Simulation summary

Calculations on cubic Nb3W (space group No. 225) with DFT-PBEsol yield a linear CTE α_avg (300 K) of 6.376 ×10⁻⁶ K⁻¹, a Grüneisen γ(300 K) of 1.732, a C_P(T = 300 K) of 98.08 J/(mol K) and an entropy at 298.15 K of 132.24 J/(mol K).
Calculations on tetragonal NbVFe2Sb2 (space group No. 115) with DFT-PBEsol yield a linear CTE α_avg (300 K) of 7.050 ×10⁻⁶ K⁻¹, a Grüneisen γ(300 K) of 1.656, a C_P(T = 300 K) of 137.64 J/(mol K) and an entropy at 298.15 K of 164.76 J/(mol K).
Calculations on tetragonal La2PTe (space group No. 123) with DFT-PBEsol yield a linear CTE α_avg (300 K) of 11.04 ×10⁻⁶ K⁻¹, a Grüneisen γ(300 K) of 1.734, a C_P(T = 300 K) of 98.88 J/(mol K) and an entropy at 298.15 K of 157.20 J/(mol K).
With PET-OMAD-S (machine-learned potential), we obtain for cubic Hf3ScN4 (space group No. 221) a linear CTE α_avg (300 K) of 5.903 ×10⁻⁶ K⁻¹, a Grüneisen γ(300 K) of 1.514, a C_P(T = 300 K) of 155.04 J/(mol K) and an entropy at 298.15 K of 157.04 J/(mol K).
Calculations on zinc blende BN with PET-OMAD-S (machine-learned potential) yield a linear CTE α_avg (300 K) of 1.809 ×10⁻⁶ K⁻¹, a Grüneisen γ(300 K) of 0.818, a C_P(T = 300 K) of 17.066 J/(mol K) and an entropy at 298.15 K of 7.286 J/(mol K). In experiments on BN (F-43m), the linear thermal expansion coefficient is 3.5 10⁻⁶/K (zincblende, 273 to 673 K) and the heat capacity is 16.03 J/(mol K) (c-BN (zincblende), 300 K). In experiments on BN (phase not stated), the standard entropy is 14.8 J/(mol K) (298 K).
With PET-OMAD-S (machine-learned potential), we obtain for rock salt ZnO (P = 3 GPa) a linear CTE α_avg (300 K) of 14.55 ×10⁻⁶ K⁻¹, a Grüneisen γ(300 K) of 2.330, a C_P(T = 300 K) of 44.16 J/(mol K) and an entropy at 298.15 K of 47.00 J/(mol K). In experiments on ZnO (Fm-3m), the linear thermal expansion coefficient is 15.9 10⁻⁶/K (nanostructure, 298 K, X-ray powder diffraction). In experiments on ZnO (P63mc) at ambient pressure, the Grüneisen parameter is 0.81, the heat capacity is 41.1 J/(mol K) (298 K) and the standard entropy is 43.51 J/(mol K) (298 K).
Calculations on bcc Rb with DFT-PBEsol (remark: doubtful) yield a linear CTE α_avg (300 K) of 68.41 ×10⁻⁶ K⁻¹, a Grüneisen γ(300 K) of 1.242, a C_P(T = 300 K) of 27.47 J/(mol K) and an entropy at 298.15 K of 74.51 J/(mol K). In experiments on it, the linear thermal expansion coefficient is 90 10⁻⁶/K (295 K), the Grüneisen parameter is 1.1 (bcc, 293 K), the heat capacity is 30.8 J/(mol K) (293 K) and the standard entropy is 76.78 J/(mol K) (298.15 K).
Calculations on AlAs with PET-OMAD-S (machine-learned potential) yield a linear CTE α_avg (300 K) of 3.844 ×10⁻⁶ K⁻¹, a Grüneisen γ(300 K) of 0.484, a C_P(T = 300 K) of 44.40 J/(mol K) and an entropy at 298.15 K of 56.46 J/(mol K). In the lab, it shows a linear thermal expansion coefficient of 5.2 10⁻⁶/K (sphalerite, 300 to 1100 K, mean, from lattice parameter data), a Grüneisen parameter of 0.66 (high-temperature value, thermal expansion), a heat capacity of 45.8 J/(mol K) (cubic, 300 K) and a standard entropy of 60.2 J/(mol K) (cubic, 298 K).
With DFT-PBEsol, we obtain for cubic K4H3Br (space group No. 221) (remark: doubtful) a linear CTE α_avg (300 K) of 53.11 ×10⁻⁶ K⁻¹, a Grüneisen γ(300 K) of 1.837, a C_P(T = 300 K) of 190.00 J/(mol K) and an entropy at 298.15 K of 287.20 J/(mol K).
Calculations on NaH (space group Fm-3m) (at 6 GPa) with DFT-PBEsol yield a linear CTE α_avg (300 K) of 15.84 ×10⁻⁶ K⁻¹, a Grüneisen γ(300 K) of 0.974, a C_P(T = 300 K) of 30.92 J/(mol K) and an entropy at 298.15 K of 31.82 J/(mol K). When NaH (Fm-3m) at ambient pressure is measured, the linear thermal expansion coefficient is 64 10⁻⁶/K (300 to 673 K), the heat capacity is 36.39 J/(mol K) (298 K) and the standard entropy is 40.02 J/(mol K) (298 K).
Calculations on CaO (P = 16 GPa) with DFT-PBEsol yield a linear CTE α_avg (300 K) of 6.408 ×10⁻⁶ K⁻¹, a Grüneisen γ(300 K) of 1.291, a C_P(T = 300 K) of 40.08 J/(mol K) and an entropy at 298.15 K of 33.88 J/(mol K). Experiment gives CaO (Fm-3m) at ambient pressure a Grüneisen parameter of 1.27, a heat capacity of 42.8 J/(mol K) and a standard entropy of 9.5 cal/(mol K) (298 K, heat capacity measurements). Experiment gives CaO (cubic, Fm-3m) at ambient pressure a linear thermal expansion coefficient of 13.8 10⁻⁶/K (293 to 1273 K).
With PET-OMAD-S (machine-learned potential), we obtain for cubic Zn4TeSe3 (space group No. 215) a linear CTE α_avg (300 K) of 7.722 ×10⁻⁶ K⁻¹, a Grüneisen γ(300 K) of 0.814, a C_P(T = 300 K) of 191.36 J/(mol K) and an entropy at 298.15 K of 301.52 J/(mol K).